Crystal & Symmetry & System & Theory & Result & experiment \\
\hline
MnVB$_{4}$ & #191 & double counting: fixed, kelvin: 600 & PBEsol+DMFT at 600 K with a fixed double counting & magnetic ions' share of the states at the poorer edge of the gap by DMFT, taken as 0 if there is no gap or a wide band sets it 0.0 % & - \\
ZnHgSTe & Pmm2 & +4.5% shear strain between [100] and [001] & r²SCAN & energy relative to the unstrained cell 4.938 meV/atom; shear stress 1.301 GPa & - \\
LaKTe$_{2}$ & #166 & - & r²SCAN+rVV10 & density 4.69 g/cm³; energy above competing phases -90 meV/atom; cohesive energy 4.28 eV/atom & - \\
In$_{2}$Se$_{3}$ & #9 & - & DD-r²SCANH with spin-orbit coupling & calculated band gap 1.73 eV & In2Se3 (phase not stated): band gap 1.3 eV \\
TlNO$_{2}$ & #36 & - & PBEsol & density 5.86 g/cm³ & TlNO2 (Pm-3m): density 5.7 g/cm³ (298 K) \\
WFe$_{2}$O$_{6}$ & #136 & - & PBE & largest atomic moment 3.53 μB; magnetisation 0.00 T; lead of parallel spins over the best other order -275 meV per magnetic atom & - \\
BiAu$_{3}$Mg$_{4}$ & #123 & - & r²SCAN & formation energy -0.48 eV/atom & - \\
LiAsSe2 & Cc & - & r²SCAN & volume 22.8 Å³/atom & volume 21.74 Å³/atom (100 K, diffraction) \\
SrBe$_{2}$P$_{2}$O$_{8}$ & #146 & - & r²SCAN & magnetic moment 0.00 μB/atom & - \\
Rh$_{2}$LiGe & #225 & - & r²SCAN & volume 12.6 Å³/atom & - \\
C49 HfSi$_{2}$ & #63 & - & r²SCAN & density 8.00 g/cm³; energy above competing phases 10 meV/atom; states at Fermi level 0.22 per eV per atom & density 8.05 g/cm³ (C49, X-ray density) \\
BaNiS2 & Cmcm & - & r²SCAN+rVV10 & volume 23.5 Å³/atom & BaNiS2 (P4/nmm): volume 21.82 Å³/atom (diffraction) \\